First-principles data

| Crystal | Space group | System | observed | Functional | Remark | net spin moment [μ_B/atom] |
|---|---|---|---|---|---|---|
| ZrCl₃ | #12 | - | - | r2SCAN+rVV10 | - | 0.0 |
| spinel Cu₂GeO₄ | - | - | - | PBEsol | - | 0.0 |
| ReVCl₆ | #146 | - | - | r2SCAN+rVV10 | - | 0.0 |
| Sn₂InY | #123 | - | - | r2SCAN | - | 0.0 |
| SnPO3F | Cc | - | - | PBEsol | - | 0.0 |
| NH₄Cl₃ | #129 | - | - | optB86b-vdW | - | 0.0 |
| Ti₂KCO₂ | #164 | - | - | r2SCAN | - | 0.0 |
| Al₂FeMn | #225 | - | Al2FeMn (alloy, Pm-3m): saturation moment per atom 0.44 μB (2 K, SQUID) | PBE | - | 0.7 |
| KAgNi2F6 | Fm-3m | - | - | PBE | - | 0.0 |
| NiC₄N₃ | #69 | - | - | r2SCAN+rVV10 | - | 0.0 |
| Ba₃SiO | #62 | - | - | PBE | - | 0.0 |
| CdLiBr₃ | #156 | - | - | r2SCAN+D4 | - | 0.0 |
| Ca2ScSbO6 | P21/c | - | - | r2SCAN | - | 0.0 |
| Pa3UN6 | R3 | - | - | PBE | - | 0.3 |
| Li5BiI2 | P63/mmc | - | - | r2SCAN+rVV10 | - | 0.0 |
| RhV₆Si | #200 | - | - | r2SCAN | - | 0.0 |
| PtCa₃O | #221 | - | - | PBE | - | 0.0 |
| BaHgO2 | R-3m | - | - | HSE06 | - | 0.0 |
| BaSn2Ge | Cmcm | - | - | r2SCAN | - | 0.0 |
| Ni3Zn5 | P4/mmm | - | - | r2SCAN | - | 0.0 |
| KLiUF8 | I-4 | - | - | HSE06 | - | 0.0 |
| Na₄P₂S₆ | #12 | - | - | r2SCAN+rVV10 | - | 0.0 |
| Co₂Ru | - | slab cut parallel to the (100) plane, film thickness ca. 9 Å, Miller–Bravais indices {10-12} in the underlying hexagonal lattice | - | PBEsol | - | 0.9 |
| Rh₂NaAsO₆ | #12 | - | - | r2SCAN | - | 0.0 |
| Nb2V3Ir | P63/mmc | - | - | r2SCAN | - | 0.0 |
| Hg5Cd3Se4 | P3m1 | - | - | r2SCAN+rVV10 | - | 0.0 |
| VHfSb | #139 | - | - | r2SCAN | - | 0.0 |
| LuBO₃ | #4 | - | - | r2SCANh | - | 0.0 |
| La2PtP2 | P63/mmc | - | - | r2SCAN | - | 0.0 |
| Na₂TeBr₆ | #148 | - | - | rev-vdW-DF2 | - | 0.0 |
| Nb₂GdB₆ | #194 | - | - | r2SCAN | - | 0.8 |
| Ni₅KSb₂ | #166 | - | - | r2SCAN+rVV10 | the magnetic order is undecided | 0.1 |